Calculated properties

Calculations on BaSrAgAu (space group Amm2) with r²SCAN yield an elastic constant C11 of 50.3 GPa, an elastic constant C12 of 26.3 GPa, an elastic constant C13 of 25.1 GPa, an elastic constant C22 of 46.0 GPa, an elastic constant C23 of 20.3 GPa and an elastic constant C33 of 46.4 GPa.
Calculations on Pt2Cu2Zn7 (space group Imm2) with r²SCAN yield a 400–700 nm absorption cross section per volume of a sphere in water in the small-particle limit of 19 μm²/μm³ and a 700–1350 nm absorption cross section per volume of a sphere in water in the small-particle limit of 4.0 μm²/μm³.
Calculations on BiSiTe3 (space group R-3) with r²SCAN+rVV10 yield a modulus of rigidity of 13 GPa and a Young modulus of 34 GPa.
Calculations on La3Au3Zn8 (space group Immm) with r²SCAN yield a bandwidth of hyperbolic dispersion of 0.00 eV and an absorptive part ε2 of the interband dielectric function averaged from 800 to 2500 nm of 51.
With HSE06, we obtain for RbLiHo2O4 (space group Cmcm) (remark: 4f levels left out) a calculated Eg^dir of 5.18 eV.
Calculations on Mg2Pt3Cu (space group Cmmm) with r²SCAN yield a calculated band gap in the presence of spin-orbit coupling of 0.00 eV.
Calculations on Rb2SrZn3F12 (space group R-3m) with r²SCAN yield an electric field gradient Vzz at Rb of -0.53 ×10²¹ V/m², a Rb quadrupolar asymmetry parameter ηQ of 0.00, a magnitude of e²qQ/h at the Rb site of 1.71 MHz, a highest pure quadrupole resonance frequency of rubidium of 0.857 MHz, an electric field gradient Vzz at Sr of 8.38 ×10²¹ V/m² and a Sr quadrupolar asymmetry parameter ηQ of 0.00.
With r²SCAN, we obtain for Si2TeSe3 (space group Cm) a n for E ∥ (θ = 63° from z, φ = 180° from x) of 2.050, a n for E ∥ (θ = 27° from z, φ = 0° from x) of 2.236 and an index of refraction for b-polarized light of 2.578.
With r²SCAN, we obtain for Hf3Pd2Cu2As4 (space group Pm) an average Bader charge of Hf of 1.66 e, an average Bader charge of Pd of -0.52 e, an average Bader charge of Cu of 0.02 e and an average Bader charge of As of -0.99 e.
With HSE06 with spin-orbit coupling where it matters, over all directions, we obtain for InGa2N3 (space group Cmc21) an average electron effective mass of 0.17 mₑ.
Calculations on LiPaPd2As2 (space group P-3m1) with r²SCAN yield an energy above the convex hull of 0.0 meV atom⁻¹, a cohesive energy per atom of 4.53 eV/atom, a mass density of 9.63 g/cm3 and a formation energy with SOC of -0.884 eV/atom.
With r²SCAN, we obtain for PdPt4Ag (space group P4/mmm) a real dielectric function ε1(633 nm) of -20 and an imaginary dielectric function ε2(633 nm) of 20.
Calculations on ZB indium monophosphide with r²SCAN+rVV10 and r²SCAN yield a maximum e33 over all directions of 0.04 C/m2, a maximum longitudinal piezoelectric strain coefficient of 0.5 pC/N, a maximum shear piezoelectric coefficient d of 0.8 pC/N, an unsigned hydrostatic piezo coefficient dh of 0.0 pC/N, a highest longitudinal piezoelectric coefficient g of 4.3 mV m/N and a highest electromechanical coupling constant K² (thickness mode) of 0.0 %.
With r²SCAN+U, we obtain for La3Al2TiO9 (space group C2/m) a magnetic moment per atom of 0.00 μB/atom.
Calculations on WMoTe2Se2 (space group P3m1) with r²SCAN+rVV10 shifted to the HSE06 gap yield a calculated absorption edge offset above Eg of 0.56 eV, an E_onset (direct absorption, α = 10/μm) of 1.79 eV, an α at 589 nm (direct transitions only) of 21 per μm and an ideal PCE at 0.5 μm absorber thickness (direct transitions only) of 16.8 %.
With r²SCAN+rVV10, we obtain for hexagonal Si3N4(10-10)/tetragonal BaTe3(100) a W_sep of 1.26 J/m2, a d_min (film–substrate) of 2.50 Å and an interface dipole of -0.500 eV.
With r²SCAN+rVV10, we obtain for Na3Y2BiSe6 (space group C2/m) an energy above the convex hull of 2 meV atom⁻¹, a cohesive energy per atom of 4.18 eV/atom, a mass density of 5.03 g/cm3 and a formation energy with SOC of -1.587 eV/atom.
Calculations on FePd15Sn4 (space group P4/mmm) with r²SCAN yield a μ0M of 0.18 T and a spin polarization P at the Fermi energy of -19 %.
With HSE06, we obtain for fluorite-type radium difluoride a bulk modulus K of 52 GPa.
Calculations on the (10-17) face of Ba6SnNb4O18 (space group R-3m) (terminated by BaO over O, BaO, BaO and Ba, from the bulk band edges) with r²SCAN yield a surface electron affinity (EA) of 0.83 eV.
Calculations on Y3Mn2N6 (space group I4/mmm) with r²SCAN yield a 400–700 nm absorption cross section per volume of a sphere in water in the small-particle limit of 14 μm²/μm³ and a 700–1350 nm absorption cross section per volume of a sphere in water in the small-particle limit of 9.7 μm²/μm³.
With r²SCAN+U shifted to the HSE06 gap, we obtain for Cs2Co2PaO6 (space group P21/m) a calculated absorption edge offset above Eg of 0.53 eV, an E_onset (direct absorption, α = 10/μm) of 3.87 eV, an α at 589 nm (direct transitions only) of 0.00 per μm and an ideal PCE at 0.5 μm absorber thickness (direct transitions only) of 4.2 %.
Calculations on Ti8Fe6IrRh (space group I4/mmm) with PBEsol yield a magnetic moment per atom of 0.06 μB/atom.
Experiment gives Mg3N2 (Ia-3) a band gap of 2.8 eV. Calculations on cubic trimagnesium dinitride with GW (G0W0@r²SCAN) yield a calculated bandgap of 3.29 eV.
Calculations on conduction electrons in C16H12Ag2N8 (space group P-1) with HSE06 + spin-orbit coupling (remark: The electrons are so heavy that they may hop rather than move in bands, which the calculation assumes) yield a maximum power factor per unit relaxation time (PF/τ) at 300 K of 2.9 ×10¹⁰ W/(m K² s), a maximum power factor per unit relaxation time (PF/τ) at 600 K of 2.0 ×10¹⁰ W/(m K² s) and a maximum power factor per unit relaxation time (PF/τ) at 900 K of 1.4 ×10¹⁰ W/(m K² s).
Calculations on CsFeMo2O8 (space group P-3m1) with r²SCAN+U yield an energy above the convex hull of 0.0 meV atom⁻¹ and a mass density of 3.71 g/cm3.
Calculations on CoPd2Al3 (space group P4/mmm) with r²SCAN yield a reflectance trough wavelength of 480 nm and a reflectance at the dip minimum of 26 %.
With r²SCAN, we obtain for Cr2CoPd9 (space group P4/mmm) a number of electrons in occupied 3d states per Cr atom of 4.8, an occupied Cr 3d band centre relative to EF of -1.83 eV, a number of electrons in occupied 3d states per Co atom of 7.5, an occupied Co 3d band centre relative to EF of -2.73 eV, a number of electrons in occupied 4d states per Pd atom of 9.3 and an occupied Pd 4d band centre relative to EF of -2.81 eV.
Calculations on La5Cu6 (space group Cmmm) with r²SCAN yield an average volume per atom of 23.9 Å^3/atom.
Measurements on V2O5 (Pmmn) find an electronic permittivity of 4. Calculations on V2O5 (space group P4/n) with r²SCAN yield an electronic dielectric permittivity εel (r2SCAN meta-GGA) of 5.37.
With r²SCAN+rVV10 with HSE06 band edges, we obtain for half-Heusler HoNiSb(110) with a tetragonal MoO2(101) overlayer (remark: this method failed a lab check: a barrier's change between two metals on one substrate; 4f levels left out) a ΦBn of 0.309 eV and a ΦBp of 0.105 eV.
With r²SCAN, we obtain for Sr2MgAg7 (space group P-4m2) a density of states at the Fermi energy of 0.45 per eV per atom.